First-principles data

According to HSE06 + spin-orbit coupling, p-type carriers in BiGaZrO5 (No. 15) has a thermoelectric power at 600 K and a carrier density of 1e+18 cm⁻³ of 612 μV K⁻¹, a thermoelectric power at 600 K and a carrier density of 1e+19 cm⁻³ of 415 μV K⁻¹, a thermoelectric power at 600 K and a carrier density of 1e+20 cm⁻³ of 229 μV K⁻¹ and a thermoelectric power at 600 K and a carrier density of 1e+21 cm⁻³ of 110 μV K⁻¹. At the r²SCAN+D3(BJ) level, 3R-molybdenum(IV) selenide (+0.5% uniaxial strain along [1-100]) shows a min. optical phonon freq. at Γ (imag. as negative) of 170.6 cm⁻¹. According to r²SCAN, NbRhPb (No. 216) has a volume per atom of 20.3 Å3/atom. According to r²SCAN, MgAu2In (Fm-3m) has a ħω_p of 8.42 eV, a v_F,rms of 14.1 ×10⁵ m/s and an electrical resistivity times electron MFP of 9.87 ×10⁻¹⁶ Ω m². According to r²SCAN+rVV10 with HSE06 band edges, a WS2/MoSTe van der Waals heterostructure has a barrier height for electrons going from the bottom layer to the top layer of -0.486 eV. According to r²SCAN, skutterudite SrOs4Sb12 has a 11 component of the elastic stiffness tensor in Voigt notation of 204 GPa, a 12 component of the elastic stiffness tensor in Voigt notation of 57.6 GPa and a 44 component of the elastic stiffness tensor in Voigt notation of 41.6 GPa. Experimentally, GaS (P63/mmc) has a refractive index of 2.715 (at 633 nm). Experimentally, GaS (beta, hexagonal layered, P63/mmc) has a refractive index of 2.79 (single crystal, at 570 nm, in the basal plane, 300 K, optical transmission and reflection). At the r²SCAN+rVV10 shifted to the HSE06 gap level, GaS (gallium monosulfide) (No. 160) shows an ordinary refractive index at 589 nm of 2.64 and a n_c(589 nm) of 2.62. According to r²SCAN+rVV10 on a learned potential's paths, fluorine interstitial migration in RbThSe2F (No. 11) (ion charge: -1, path: the easiest that leads in all three directions) has an E_m (3D) of 1.39 eV.